Computed values

r2SCAN+U+rVV10 gives Li4MoBr6F (space group F-43m) a theoretical least direct gap of 2.99 eV. DFT (r2SCAN) predicts that thiospinel Co2MnS4 has a theoretical least direct gap of 1.00 eV. hybrid DFT (HSE06) gives Na3EuF6 (space group R-3) a theoretical least direct gap of 5.23 eV. r2SCAN+rVV10 gives CsCdAuTe2 (space group Cmme) a theoretical least direct gap of 2.26 eV and a theoretical band gap with spin-orbit coupling of 1.95 eV. hybrid DFT (HSE06) predicts that LiBi2RuO6 (space group P2_1/c) has a theoretical least direct gap of 1.57 eV. HSE06+D3 gives CsZnInAs2 (space group Pnma) a theoretical least direct gap of 0.81 eV, a density of 6.01 g/cm³ and an energy above competing phases of -28 meV/atom. hybrid DFT (HSE06) predicts that AgCdInSe3 (space group I-42d) has a theoretical least direct gap of 1.05 eV and a theoretical band gap with spin-orbit coupling of 0.98 eV. hybrid DFT (HSE06) gives MgTaF6 (space group C2/m) a theoretical least direct gap of 2.36 eV. hybrid DFT (HSE06) gives Ba4ScIr3O12 (space group R-3m) a theoretical least direct gap of 0.94 eV. In the lab, La3Ga5SnO14 (P321) shows a band gap of 4.6 eV (UV-vis absorption edge) and a band gap of 4.6 eV (langasite family). hybrid DFT (HSE06) gives langasite-type La3Ga5SnO14 a theoretical least direct gap of 5.27 eV, a theoretical band gap with spin-orbit coupling of 5.16 eV and a theoretical least direct gap with spin-orbit coupling of 5.25 eV. hybrid DFT (HSE06) predicts that CsTlHgBr4 (space group P2_1/m) has a theoretical least direct gap of 3.53 eV, a theoretical band gap with spin-orbit coupling of 3.33 eV and a theoretical least direct gap with spin-orbit coupling of 3.45 eV. In experiments on AgGaS2 (I-42d), the band gap is 2.67 eV (powder, UV-visible diffuse reflectance). G0W0@r2SCAN predicts that chalcopyrite AgGaS2 (space group I-42d) (with r2SCAN cell and atomic positions) has a theoretical least direct gap of 2.42 eV. hybrid DFT (HSE06) gives Ti3SnO8 (space group P2) a theoretical least direct gap of 4.22 eV, a theoretical band gap with spin-orbit coupling of 4.06 eV, a density of 5.12 g/cm³ and an energy above competing phases of 40 meV/atom. hybrid DFT (HSE06) predicts that ordered TcSe0.5S1.5 (space group P-1) has a theoretical least direct gap of 1.41 eV and a theoretical band gap with spin-orbit coupling of 1.30 eV. hybrid DFT (HSE06) gives MnSb4S7 (space group C2/m) a theoretical least direct gap of 1.16 eV and a theoretical band gap with spin-orbit coupling of 1.04 eV. r2SCAN+U predicts that V3O5F3 (space group Cc) has a theoretical least direct gap of 0.80 eV. r2SCAN+rVV10 predicts that C12H12NaO12Yb (space group C222_1) has a theoretical least direct gap of 0.60 eV and a theoretical band gap with spin-orbit coupling of 0.67 eV. hybrid DFT (HSE06) predicts that C12H7Cl3 (space group P-1) has a theoretical least direct gap of 4.19 eV and a theoretical band gap with spin-orbit coupling of 3.92 eV. hybrid DFT (HSE06) gives Na2GaCrF8 (space group Cmmm) a theoretical least direct gap of 5.26 eV. hybrid DFT (HSE06) predicts that AgAl3As2Te2 (space group P-4m2) has a theoretical least direct gap of 1.67 eV, a density of 4.63 g/cm³ and an energy above competing phases of 33 meV/atom. r2SCAN+U predicts that Co2ZrGe4O12 (space group P4/nbm) has a theoretical least direct gap of 3.14 eV. hybrid DFT (HSE06) gives Ti2SnO6 (space group Pbcn) a theoretical least direct gap of 4.11 eV, a theoretical band gap with spin-orbit coupling of 3.94 eV, a density of 5.37 g/cm³ and an energy above competing phases of 46 meV/atom. hybrid DFT (HSE06) predicts that Rb2CeBr4Cl2 (space group C2/m) has a theoretical least direct gap of 2.65 eV and a theoretical band gap with spin-orbit coupling of 2.50 eV. hybrid DFT (HSE06) gives Tl3AgTe2Se6 (space group C2/m) a theoretical least direct gap of 0.10 eV and a theoretical band gap with spin-orbit coupling of 0.00 eV.